DFT results

We ran PET-OMAD-S (machine-learned potential) on TaTi2B6 [R-3m, no. 166] and found that its mean linear thermal expansion coefficient at 300 K is 6.118 10⁻⁶/K, its mean Grüneisen parameter at 300 K is 1.487, its heat capacity at constant pressure at 300 K is 139.05 J/(mol K) and its entropy at 298.15 K is 100.17 J/(mol K).

We ran GGA-PBEsol on GaBAs2 [P-4m2, no. 115] and found that its mean linear thermal expansion coefficient at 300 K is 5.688 10⁻⁶/K, its mean Grüneisen parameter at 300 K is 0.840, its heat capacity at constant pressure at 300 K is 84.32 J/(mol K) and its entropy at 298.15 K is 99.00 J/(mol K).

When L12 Pt3Sn is calculated with GGA-PBEsol, the lowest optical phonon at the zone centre (negative if imaginary) is 90.84 cm⁻¹, the mean linear thermal expansion coefficient at 300 K is 11.62 10⁻⁶/K, the mean Grüneisen parameter at 300 K is 3.183, the heat capacity at constant pressure at 300 K is 101.28 J/(mol K) and the entropy at 298.15 K is 174.12 J/(mol K).

When Ba2HfS4 [I4/mmm, no. 139] is calculated with r2SCAN+rVV10, harmonic, the ratio of the lowest phonon gap's upper edge to its lower (1 if there is no gap) by r2SCAN is 1.17, the zero-point energy by r2SCAN is 29.2 meV per atom, the vibrational entropy at 298 K by r2SCAN is 266.0 J/(mol K) and the harmonic heat capacity at 298 K by r2SCAN is 163.8 J/(mol K).

We ran GGA-PBEsol on MgCuSn [F-43m, no. 216] and found that its lowest optical phonon at the zone centre (negative if imaginary) is 163.1 cm⁻¹, its mean linear thermal expansion coefficient at 300 K is 15.50 10⁻⁶/K, its mean Grüneisen parameter at 300 K is 1.647, its heat capacity at constant pressure at 300 K is 73.20 J/(mol K) and its entropy at 298.15 K is 103.62 J/(mol K).

We ran r2SCAN, harmonic, at constant volume on Li9Zn2P2F7 [Pm] and found that its harmonic heat capacity at 298 K by r2SCAN is 412 J/(mol K).

We ran PET-OMAD-S (machine-learned potential) on B11 TiAg [P4/nmm] and found that its lowest optical phonon at the zone centre (negative if imaginary) is 92.03 cm⁻¹, its mean linear thermal expansion coefficient at 300 K is 13.88 10⁻⁶/K, its mean Grüneisen parameter at 300 K is 1.950, its heat capacity at constant pressure at 300 K is 48.28 J/(mol K) and its entropy at 298.15 K is 68.68 J/(mol K).

We ran a learned potential, quasi-harmonic to first order, at constant pressure, on a structure that the potential relaxed and DFT didn't on T′-samarium cuprate (Sm2CuO4) [I4/mmm, no. 139] and found that its heat capacity at constant pressure at 300 K by a learned potential is 148.4 J/(mol K). In experiments on it, the heat capacity is 157.9 J/(mol K) (polycrystal, 298 K, DSC).

We ran a learned potential, harmonic, at constant volume, on a structure that the potential relaxed and DFT didn't on cesium hexafluoroantimonate (CsSbF6) [P3m1, no. 156] and found that its harmonic heat capacity at 298 K by a learned potential is 164.0 J/(mol K).

When cadmium selenide (CdSe) [Cmc21, no. 36] is calculated with GGA-PBEsol, the mean linear thermal expansion coefficient at 300 K is 2.670 10⁻⁶/K, the mean Grüneisen parameter at 300 K is 0.296, the heat capacity at constant pressure at 300 K is 48.16 J/(mol K) and the entropy at 298.15 K is 86.76 J/(mol K). Experimentally, CdSe (P63mc) has a linear thermal expansion coefficient of 3.8 10⁻⁶/K (300 K). Experimentally, CdSe (hexagonal, P63mc) has a standard entropy of 83.3 J/(mol K) (298 K). Experimentally, CdSe (wurtzite (α), P63mc) has a heat capacity of 49.43 J/(mol K) (298.15 K).

When SrPa2O6 [Immm, no. 71] is calculated with r2SCAN, harmonic, at constant volume, the harmonic heat capacity at 298 K by r2SCAN is 180.9 J/(mol K).

When Ca2PdAg2Zn4 [C2/m, no. 12] is calculated with PET-OMat, quasi-harmonic to first order, at constant pressure (on a structure that the potential relaxed and DFT didn't), the heat capacity at constant pressure at 300 K by a learned potential is 226.8 J/(mol K).